DFT results

DFT-r2SCAN gives monoclinic Ba$_3$YAl$_2$O$_8$ (P2/c) a cell volume per atom of 15.9 A^3/atom. r2SCAN+rVV10 with HSE06 band edges predicts that I-42d ZnSnSb2(100) on I-42d CuInTe2(001), fit 2 (remark: not checked against measurements) has a valence band offset ΔE$_v$ (positive if lower in CuInTe$_2$) of 0.20 eV and a conduction band offset ΔE$_c$ (positive if lower in CuInTe$_2$) of -0.27 eV. r2SCAN shifted to the HSE06 gap predicts that LaY15O24 (C2) has a threshold energy for direct absorption of 1 per micrometer of 5.62 eV, a calculated E$_{onset}$ − E$_g$ of 0.10 eV, a threshold energy for direct absorption of 10 per micrometer of 6.36 eV, a direct optical absorption coefficient α at λ = 589 nm of 0.00 per μm and an ideal PCE at 0.5 μm absorber thickness (direct transitions only) of 0.0 %. r2SCAN+rVV10 predicts that Li2BaBr4 (I-42d) has a distance between the nearest lithium and bromine atoms of 2.52 Å and a distance between the nearest barium and bromine atoms of 3.20 Å. r2SCAN+rVV10 gives ThSb (Pm-3m) a DOS at the Fermi level (SOC included) of 0.55 per eV per atom. r2SCAN and r2SCAN+rVV10 gives tetragonal calcium hexafluorophosphate (P$\bar{4}$m2) a largest electronic linear electro-optic coefficient r^el of 0.43 pm/V. DFT-HSE06 gives TaWMo2Si8 (Pmmm) a DOS within ~0.4 eV of E$_F$ of 0.170 states/eV per atom. DFT-r2SCAN predicts that cubic strontium titanate has a crystal density of 5.11 g/cm³, a decomposition energy ΔE$_d$ (compound minus competing phases) of -46 meV/atom and a crystal binding energy relative to isolated atoms of 6.44 eV/atom. In experiments on it, the density is 5.116 g/cm³ (cubic, single crystal, 293 K). DFT-r2SCAN gives Mn3OF5 (C2/m) a shear elastic modulus of 34 GPa and an elastic modulus of 93 GPa. DFT-r2SCAN predicts that orthorhombic Ag$_4$Se$_2$F (Cmcm) has a distance between the nearest silver and fluorine atoms of 2.56 Å and a distance between the nearest silver and selenium atoms of 2.58 Å. HSEsol gives monoclinic C$_2$N$_4$O$_4$Te$_3$ (C2/c) (+1% uniaxial strain parallel to [100]) a calculated smallest direct gap of 1.292 eV. r2SCAN+rVV10 predicts that hexagonal vanadium diboride has a ΔH$_f$ of -0.79 eV/atom. When VB2 (P6/mmm) is measured, the formation enthalpy is -212.1 kJ/mol (298 K, solute-solvent drop calorimetry). DFT-r2SCAN gives rhombohedral ordered ZnTe$_{0.2}$Se$_{0.8}$ (R3m) (at T = 300 K) a 50% thermal conductivity accumulation frequency at 100 nm grain size of 60 cm⁻¹ and a 90% thermal conductivity accumulation frequency at 100 nm grain size of 117 cm⁻¹. DFT-r2SCAN predicts that hexagonal BaCuP (P6$_3$/mmc) has a ρλ along the worst axis of 179 ×10⁻¹⁶ Ω m². DFT-r2SCAN predicts that rhombohedral PbTc$_2$O$_6$ (R$\bar{3}$m) has a density of electronic states at ε$_F$ of 0.19 per eV per atom. DFT-r2SCAN predicts that tetragonal W$_3$Si$_4$ (I4/mmm) has a Re ε$_r$ at 633 nm wavelength of 14 and an imaginary part of the dielectric constant at a wavelength of 633 nm of 25. r2SCAN+U predicts that SrFeF5 (Cm) has a distance between the nearest iron and fluorine atoms of 1.86 Å and a distance between the nearest strontium and fluorine atoms of 2.40 Å. DFT-r2SCAN predicts that tetragonal ScZr$_2$Cu$_2$ (P4/mbm) has a ρλ along the worst axis of 23.7 ×10⁻¹⁶ Ω m². DFT-r2SCAN predicts that rhombohedral Sc$_4$AuZnGa$_2$ (R$\bar{3}$m) has an elastic constant C$_{11}$ of 167 GPa, an elastic constant C$_{12}$ of 61.8 GPa, an elastic constant C$_{13}$ of 46.2 GPa, an elastic constant C$_{33}$ of 182 GPa, an elastic constant C$_{44}$ of 40.4 GPa and an elastic constant C$_{14}$ of -20.7 GPa. DFT-PBEsol predicts that D023 Pd$_3$In has a cell volume per atom of 15.6 A^3/atom. B3LYP gives trigonal Al$_6$N$_2$P$_3$As (P3m1) a calculated band gap E$_g$ of 0.69 eV. DFT-r2SCAN gives rhombohedral CaScCF (R3m) a crystal density of 2.90 g/cm³, a decomposition energy ΔE$_d$ (compound minus competing phases) of 295 meV/atom, a crystal binding energy relative to isolated atoms of 5.26 eV/atom and a DOS(E$_F$) of 0.08 per eV per atom. PET-OMat (a learned potential that was trained on PBE), at its own relaxed structure and not DFT's predicts that L12 NbRh$_3$ has a ΔH$_f$ of -0.51 eV/atom. DFT-r2SCAN gives orthorhombic Sr$_2$MgMoN$_4$ (Pmmn) (remark: elastically unstable) an elastic constant C$_{44}$ of -32.6 GPa, an elastic constant C$_{55}$ of 28.8 GPa and an elastic constant C$_{66}$ of 58.6 GPa.